Computed values

[an estimate of Ce³⁺'s light (PBEsol ΔSCF and a learned potential's force constants)] Cs2LuYSi2S8 [C2]: predicted Stokes shift ΔS of the Ce³⁺ activator = 0.28 eV, estimated PL linewidth of each Ce(III) doublet component at T = 300 K = 209 meV
[DFT-r2SCAN] BaW2TeO9 [P2_1] (remark: signs depend on the cell's orientation): d23 coefficient for second-harmonic generation = -1.94 pm/V, d14 coefficient for second-harmonic generation = 1.27 pm/V, d22 coefficient for second-harmonic generation = -0.95 pm/V, d16 coefficient for second-harmonic generation = 0.47 pm/V
[r2SCAN+D3(BJ)] C26H26Br2N2Te3 [P-1]: calculated bandgap = 0.86 eV
[DFT-r2SCAN] Zn3Ag gate electrode on a-HfO2 (remark: a learned potential made the glass): vacuum WF of the gate electrode with the dielectric removed = 4.17 eV, rigid work of separation = 0.779 J/m^2
[r2SCAN+U] CoAlPaO6 [P312]: ΔHf = -2.76 eV atom⁻¹
[r2SCAN+U] Cd2Mn3O8 [C2/m], absolute temperature 300 K: frequency ω at which the normalized cumulative κL of 100 nm grains reaches 50% = 86 cm^-1, frequency ω at which the normalized cumulative κL of 100 nm grains reaches 90% = 332 cm^-1
[DFT-r2SCAN] Zr2NbRu5Si2 [P4/mbm]: imaginary part of the dielectric constant due to interband transitions at 3 eV = 25, imaginary part of the dielectric constant due to interband transitions at 5 eV = 14
[DFT-r2SCAN] Ba2ZnO3 [C2/c]: ΔHf = -2.46 eV atom⁻¹
[r2SCAN+U+rVV10] copper metasilicate [P-1]: atomic volume = 11.0 Å³/atom; vs measured: CuSiO3 (R-3): volume 15.50 Å³/atom (diffraction)
[DFT-r2SCAN] Zr3CoGa3 [C2/m]: stiffness matrix element C44 = 87.2 GPa, stiffness matrix element C55 = 67.3 GPa, stiffness matrix element C66 = 83.8 GPa, stiffness matrix element C15 = -0.1 GPa, stiffness matrix element C25 = 1.2 GPa, stiffness matrix element C35 = 1.3 GPa
[r2SCAN+U] Fe2In2O7 [Fd-3m]: Vzz(Fe) = 3.40 ×10²¹ V/m², Fe-site field-gradient asymmetry parameter = 0.00, Vzz(In) = -10.8 ×10²¹ V/m², In-site field-gradient asymmetry parameter = 0.00, In quadrupolar coupling constant CQ (absolute value) = 202 MHz, highest In NQR frequency = 33.7 MHz
[SevenNet-0 (machine-learned potential)] FeIr7 [Fm-3m]: ΔHf = 0.01 eV atom⁻¹